DFT results

With r2SCAN+rVV10+SOC, we obtain for InAg2Ge (space group P4/mmm, #123) a heat of formation of 0.14 eV/atom.
Calculations on In2SrPo4 (space group Cccm, #66) with r²SCAN yield a crystallographic density Dx of 6.96 g/cc and a crystal binding energy relative to isolated atoms of 2.90 eV/atom.
Calculations on the (0001) face of ThNF (space group R-3m, #166) with HSE06, with the vacuum from r2SCAN+rVV10 yield a surface IP_HSE06 of 4.61 eV and a surface EA (HSE06) of 1.32 eV.
With r2SCAN+U, we obtain for WMoO6 (space group P21) a cell volume per atom of 13.5 Å³/atom.
Calculations on Tm5MgAl2 (space group Fmmm) with a learned potential, on a structure that the potential relaxed and DFT didn't yield a volume after relaxation with a machine-learning interatomic potential instead of DFT of 25.68 Å³/atom, a formation energy from a machine-learning potential on its own relaxed structure without DFT relaxation of -0.195 eV/atom and a MLIP energy above competing phases (MLIP-relaxed structure, no DFT relaxation) of 60 meV per atom.
With HSE06, we obtain for UO2Cl2 (space group Pnma) a computed Eg (direct) of 3.45 eV.
Calculations on FeMg2O4 (space group C2/c, #15) with r2SCAN+U yield a crystallographic density Dx of 3.79 g/cc and an energy above the lowest-energy combination of other phases of 47 meV per atom.
With r²SCAN, we obtain for ZnK4As2 (space group R-3m, #166) (under 1 GPa) a ΔV/V0 of -5.181 %.
Calculations on Os2TiHf (space group Fm-3m, #225) with phonons alone in PBEsol, at 300 K yield a 300 K mean free path of conduction electrons of 76.2 nm.
Calculations on WSnMnO6 (space group P42nm, #102) with r2SCAN+U yield a magnetic moment per atom of 0.56 μ_B/atom.
With derived from harmonic phonons (r2SCAN+U, with PBEsol+U's Born charges), we obtain for Li3V2OF7 (space group Cm) a harmonic volumetric heat capacity at 298 K (r2SCAN+U) of 2.98 MJ/(m³·K).
With LDA, we obtain for hexagonal Ag2O (space group P-3m1) a density of states within about 0.2 eV of the Fermi energy of 0.607 states/eV per atom and a mean carrier speed at the Fermi energy of 4.042 10⁵ m/s.
With r²SCAN, we obtain for L21 InAu2Yb a heat of formation of -0.71 eV/atom.
In the lab, CaBr2 (orthorhombic, Pnnm) shows a density of 3.353 g/cm³ (298 K). Calculations on CaBr2 (space group Fm-3m, #225) with PBEsol yield a crystallographic density Dx of 3.795 g/cc, a mean nearest-neighbour distance of 3.051 Å, a cell parameter a of 7.047 Å and an avg. NN distance at the Br site (4 neighbors) of 3.051 Å.
Calculations on HgCdS2 (space group P-4m2, #115) with PET-OMAD-S (machine-learned potential) yield a cell volume per atom of 25.0 Å³/atom.
Calculations on In4Rh2K (space group P4/mmm, #123) with the learned potential PET-MAD, at its own relaxed structure and not DFT's yield a volume after relaxation with a machine-learning potential only of 26.11 Å³/atom.
Calculations on CsNiWCl6 (space group Pmma) (double counting: following, kelvin: 600) with PBEsol+DMFT at 600 K yield a DMFT magnetic-ion character of the band-edge states (lesser of the two edge values, 0 if there is no gap or a broad band defines it) of 0.0 %.
In experiments on unstrained InAgO2 (R-3m), the volume is 14.63 Å³/atom (diffraction). Calculations on delafossite InAgO2 ((0001) biaxial strain, ε = +0.5%) with PET-MAD-S 1.6+D3(BJ) (machine-learned potential) yield a cell volume per atom of 14.7 Å³/atom.
Calculations on Na3RhH6 (space group P21/c) with r²SCAN yield a magnetic moment per atom of 0.00 μ_B/atom.
Calculations on Tl3BaGe (space group I4mm, #107) with PBEsol yield a magnetic moment per atom of 0.00 μ_B/atom.
Calculations on K4HCl2 (space group R-3m) with r2SCAN+rVV10 yield a transparency bandwidth above the lowest plasmon energy of 3.28 eV, a spectral width of the hyperbolic region of 1.16 eV, a C* of 30, a color coordinate L* of 47, a colour coordinate a* of -30 and a b* of 6.
With PBEsol, we obtain for YB2 (space group P6/mmm, #191) (at the lattice parameters of LuB2) a density of states within about 0.2 eV of the Fermi energy of 0.349 states/eV per atom, a mean carrier speed at the Fermi energy of 5.558 10⁵ m/s, an isotropically averaged Drude plasma energy of 5.367 eV, an intraband plasma frequency ωp (E ∥ ab) of 5.619 eV, a c-axis Drude plasma frequency of 4.825 eV and a directionally averaged resistivity–mean free path product of 10.94 10⁻¹⁶ Ω m².
Calculations on Mg2CaAs2 (space group P-3m1, #164) ((0001) biaxial strain, ε = +0.75%) with HSE06@PBE yield a computed minimum direct band gap of 2.294 eV.
Calculations on PbGeO4 (space group I41md) with PET-OMAD-S (machine-learned potential) yield a cell volume per atom of 11.8 Å³/atom.
Calculations on AlW2Sc2C2N (space group P63/mmc, #194) with r²SCAN yield a cell volume per atom of 12.4 Å³/atom.
Experimentally, ZnSe (F-43m) has a band gap of 2.7 eV (p-type). With HSE06@PBE, we obtain for ZnSe (under 4 GPa) a computed minimum direct band gap of 2.661 eV.
Calculations on LaSr3Sb3 (space group R3c, #161) with r²SCAN yield a crystallographic density Dx of 5.17 g/cc and a crystal binding energy relative to isolated atoms of 3.79 eV/atom.
With r²SCAN, we obtain for CrLi3Cs2Te4 (space group P21/m, #11) a heat of formation of -1.01 eV/atom.
Calculations on InRbS2 (space group I-42d, #122) with HSE06 yield a computed Eg (direct) of 2.88 eV.
With r²SCAN, we obtain for YSeF (space group P4/nmm) a crystallographic density Dx of 5.84 g/cc, an energy above the lowest-energy combination of other phases of 26 meV per atom and a crystal binding energy relative to isolated atoms of 5.70 eV/atom.
With r²SCAN, we obtain for KNaTa2O6 (space group R3) a crystallographic density Dx of 6.16 g/cc, an energy above the lowest-energy combination of other phases of 55 meV per atom and a crystal binding energy relative to isolated atoms of 6.35 eV/atom.
With HSE06, we obtain for PbB2O3F2 (space group P31m, #157) a computed Eg (direct) of 7.03 eV.